Computed values

Formula, Space group, Method, Mean atomic volume at 300 K by SCPH with an r²SCAN-corrected machine-learned force field [Å³/atom], "σ^A (300 K, SCPH, r²SCAN-corrected ML potential)", expt.
Ag2SeO4 (silver selenate), "Fddd, no. 70", "self-consistent phonons (a learned potential corrected by r2SCAN, on DFT's structure as the potential relaxed it when warm)", 14.97, 0.28, volume = 14.60 Å³/atom (diffraction)